YAu5 [P-62m] by r²SCAN -> CIE 1976 lightness 77, colour parameter a* 0.00, b* coordinate in CIELAB colour space 14, C*_ab 14
triclinic Al2ZnTeSe3 [P1], hole carriers by HSE06+SOC -> maximum S²σ/τ at room temperature 16 ×10¹⁰ W/(m K² s), maximum S²σ/τ at 600 K 35 ×10¹⁰ W/(m K² s), maximum S²σ/τ at 900 K 47 ×10¹⁰ W/(m K² s)
rhombohedral LaAlO3 [R-3c] by GGA-PBEsol (remark: doubtful: the cell is unstable against strain in DFT) -> c11 273.8 GPa, c12 210.9 GPa, c13 97.10 GPa, c33 407.6 GPa, c44 90.96 GPa, modulus of rigidity (Hill average) 81.91 GPa; vs lab value: C11 = 337 GPa (Brillouin scattering and ultrasound), C12 = 151 GPa (Brillouin scattering and ultrasound), C13 = 93 GPa (Brillouin scattering and ultrasound), C33 = 411 GPa (Brillouin scattering and ultrasound), C44 = 121 GPa (Brillouin scattering and ultrasound)
α-ZnP2O6, oxygen vacancy defect, 8f site at (0.15, 0.49, 0.46) by HSE (remark: further charges may be stable) -> transition level ε(0/+2) measured from the VBM 3.19 eV, transition level ε(0/+2) measured down from the CBM 3.89 eV, transition level ε(-1/0) measured from the VBM 5.61 eV, transition level ε(-1/0) measured down from the CBM 1.47 eV, transition level ε(-2/-1) measured from the VBM 5.70 eV, transition level ε(-2/-1) measured down from the CBM 1.38 eV
W(110) (Pm-3n)/SrZrO3(110) (Pm-3m) interface by r2SCAN+rVV10 -> shortest interfacial contact distance 1.89 angstrom, interface dipole barrier 1.40 eV
hexagonal NiCaO3 [P6_3/mmc] by r2SCAN+SOC -> hole-band spin splitting 0.00 meV, coefficient α of the SOC-induced valence-band spin splitting 0.00 eV Å, SOC-induced conduction-band spin splitting 0.00 meV, spin-splitting coefficient α_CB 0.00 eV Å
orthorhombic Pd3Ti3GeSi2 [Imm2] by GGA-PBEsol -> average volume per atom 16.6 Å³/atom
tetragonal PtRu2Ta [P4/mmm], neutral antisite tantalum on the platinum sublattice, 32-atom simulation cell, with respect to the elemental phases by MACE-MPA-0 (machine-learned potential) -> formation enthalpy 1.52 eV
monoclinic Bi2Te4O11 [P2_1/c], chlorine replacing oxygen, site 4e, (x, y, z) = (0.06, 0.65, 0.34), μ limit with the lowest defect E_form by r2SCAN with HSE06 band edges (remark: further charges may be stable) -> energy of defect formation with the Fermi level at the gap centre 1.03 eV
monoclinic Cr2PtO8(0 0 1) surface [C2/m], NSP calculation by r2SCAN+D4 -> surface ionization energy 8.07 eV
cubic CoN [F-43m] by RPA@r2SCAN -> E_form 0.34 eV per atom
Ir2GaAl [P4/mmm] by r²SCAN -> E_form -0.73 eV per atom